Calculated properties

In the lab, NbO (ordered defect NaCl, Pm-3m) at ambient pressure shows a Debye temperature of 657 K (calorimetric, extrapolated to 0 K). PET-OMAD-S (machine-learned potential) predicts that cubic NbO (niobium(II) oxide) (space group Pm-3m, no. 221) (under an applied pressure of 6 GPa) has a longitudinal sound speed in the polycrystalline material of 7.569 km s⁻¹, a transverse sound velocity vt of the polycrystalline aggregate of 4.076 km s⁻¹ and a θD from the mean sound velocity of 591.8 K.
r2SCAN+rVV10 predicts that orthorhombic NaAg2SI (space group Fmm2, no. 42) has a density of 5.52 g/cm3, an energy relative to the most stable decomposition products of 59 meV/atom and a cohesive energy Ec of 2.99 eV per atom.
In experiments on PbF2 (Pnma), the density is 8240 kg/m³ (orthorhombic, 298 K) and the cohesive energy is 244.2 kcal/mol, or 3.53 eV per atom (PbCl2 type). r2SCAN+rVV10 gives alpha-PbF2 (space group Pnma) a density of 8.72 g/cm3, an energy relative to the most stable decomposition products of -203 meV/atom and a cohesive energy Ec of 4.22 eV per atom.
PBE+D3(BJ) gives a 2D form of trigonal ordered InSe0.5S0.5 (space group P-3m1, no. 164) (thickness 1 layer) a cleavage energy Ecl of 0.3 J/m^2.
r²SCAN predicts that rhombohedral HgGeF6 (space group R-3, no. 148) has a cell volume per atom of 13 Å³ per atom.
GGA-PBEsol predicts that tetragonal AlB2N3 (space group I-4m2, no. 119) (+1% (100) biaxial strain) has a lattice parameter c of 12.04 Å, a density of 3.388 g/cm3, an average nearest-neighbour interatomic distance of 1.652 Å, a minimum first-shell coordination distance d_min of B of 1.609 Å, a maximum first-shell B–neighbour separation r_max of 1.633 Å and an out-of-plane strain ε⊥ for the (100) orientation of -0.300 %.
HSE predicts that monoclinic KAlTe2 (space group C2/c, no. 15) has a calculated E_gap of 2.8 eV.
HSE gives a 2D form of monoclinic ordered SnS1.5Se0.5 (space group Pm, no. 6) (4 ML) a calculated direct band gap of 1.600 eV.
r2SCAN+rVV10, from the Fermi surface gives tetragonal Nb4CoP (space group P4/mcc, no. 124) a mean plasma energy ħω_p of 2.39 eV.
In the lab, unstrained SiC (6-layer polytype, P63mc) shows a volume of 10.36 Å³/atom (diffraction). GFN1-xTB (tight binding) gives 6H-SiC (space group P63mc) (+3% uniaxial strain along [0001]) a cell volume per atom of 12 Å³ per atom.
vdW-DF-cx predicts that trigonal ScGe2SbSe5 (space group P3m1, no. 156) has a calculated direct band gap of 0.726 eV.
GGA-PBE gives orthorhombic CsB2F7 (space group Pba2, no. 32) a magnetic moment of 0.0 Bohr magnetons per atom.
In experiments on unstrained Sb (R-3m), the volume is 29.96 Å³/atom (4 K, diffraction). GGA-PBE gives rhombohedral elemental antimony (+2% (10-10) biaxial strain) a cell volume per atom of 33 Å³ per atom.
r²SCAN predicts that hexagonal ScRuSi has an α_sol (flat surface) of 46 %, a localised surface plasmon Q factor (−ε1/ε2) for 633 nm light of 0.00, a R(633 nm) of 57 %, a visible light transmission (VLT) at 10 nm film thickness of 24 %, a reflectance difference between polarizations at 633 nm of 7 points and an avg. imaginary dielectric constant from band-to-band transitions (800–2500 nm) of 18.2.
r²SCAN gives hexagonal Lu3NiAl5 (space group P-62m, no. 189) a density of 7.06 g/cm3, an energy relative to the most stable decomposition products of -7 meV/atom, a cohesive energy Ec of 4.55 eV per atom and a N(EF) of 0.27 per eV per atom.
vdW-DF-cx gives hcp Hf (space group P63/mmc) (remark: doubtful) an average band velocity magnitude at EF of 3.593 10⁵ m/s.
In experiments on Li2HgSnSe4 (Pmn21), the band gap is 1.93 eV (single crystal). HSE gives tetragonal Li2HgSnSe4 (space group I-42m, no. 121) a calculated E_gap of 1.8 eV.
r²SCAN gives LaCeIr4 (space group F-43m) a formation energy from the elements of -0.8 eV per atom.
GGA-PBE predicts that cubic K4HBr3 (space group Pm-3m, no. 221) has a θD from the mean sound velocity of 182.7 K.
HSE gives Ruddlesden–Popper Sr3Zr2O7 (space group Cmc21, no. 36) a calculated Eg (direct) of 5.40 eV.
PBEsol+DMFT at 600 K, paramagnetic predicts that hollandite KRu4O8 has a m*/m_band (DMFT) of 1.8, a Sommerfeld parameter γ per f.u. in dynamical mean-field theory (DMFT) of 40.6 mJ/(mol K²), a max. local √⟨m_z²⟩ (DMFT) of 1.65 Bohr magnetons, a maximum single-axis long-lived local moment of the paramagnetic phase from DMFT of 0.7 Bohr magnetons and a calculated paramagnetic-phase band gap from dynamical mean-field theory of 0.0 eV.
r2SCAN+rVV10 gives tetragonal NaAgO (space group I4/mmm, no. 139) a density of 4.86 g/cm3, an energy relative to the most stable decomposition products of -16 meV/atom and a cohesive energy Ec of 3.28 eV per atom.
GGA-PBE gives monoclinic TlFeF4 (space group P21/c, no. 14) a density of 5.68 g/cm3, an energy relative to the most stable decomposition products of 7 meV/atom and a cohesive energy Ec of 4.01 eV per atom.
Experimentally, BN (hexagonal (layered), P63/mmc) has a smallest direct gap of 6.42 eV (film, 300 K, photocurrent excitation spectroscopy). MS2 predicts that zincblende boron nitride (under an applied pressure of 10 GPa) has a calculated direct band gap of 9.929 eV.
PET-OMat gives KCuMn2O6 (space group Cmcm) an isochoric thermal pressure coefficient γV (ML potential, 300 K) of 2.26 MPa/K.
HSE predicts that hexagonal KLi2As (space group P63/mmc, no. 194) has a calculated E_gap of 1.0 eV.
HSE predicts that BaV2F6 (space group P63/mcm) has a calculated E_gap of 3.4 eV.
HSE predicts that ScMoO4 (space group P-1) has a calculated E_gap of 1.9 eV.
HSE predicts that orthorhombic TaNS (space group Pmmn, no. 59) has a calculated E_gap of 1.6 eV.
r2SCAN+D4 predicts that orthorhombic Cd(OH)2 (cadmium dihydroxide) (space group Fdd2, no. 43) has a magnetic moment of 0.0 Bohr magnetons per atom.
r²SCAN gives cubic Ac4Sb3Br (space group Pm-3m, no. 221) a ρ(300 K) of 40 uOhm cm.
r²SCAN predicts that tetragonal BaIn3Ge (space group I4mm, no. 107) has a density of 6.41 g/cm3, an energy relative to the most stable decomposition products of 47 meV/atom, a cohesive energy Ec of 3.06 eV per atom and a N(EF) of 0.23 per eV per atom.